rhombohedral Fe1 K1 O2 (R32, #155) / r²SCAN+U / volume: 16.2 Å³ per atom [measured: Fe1 K1 O2 (Pbca): volume = 15.55 Å³/atom (diffraction)]
triclinic Al8 O32 P3 V5 (P1, #1) / r²SCAN+U / volume: 17.1 Å³ per atom
tetragonal Hf2 Mg1 N4 U1 (I4/mmm, #139) / r²SCAN / volume: 12.2 Å³ per atom
NaO2 (Pnnm) / GGA-PBE / volume: 13.9 Å³ per atom [measured: volume = 13.53 Å³/atom (diffraction)]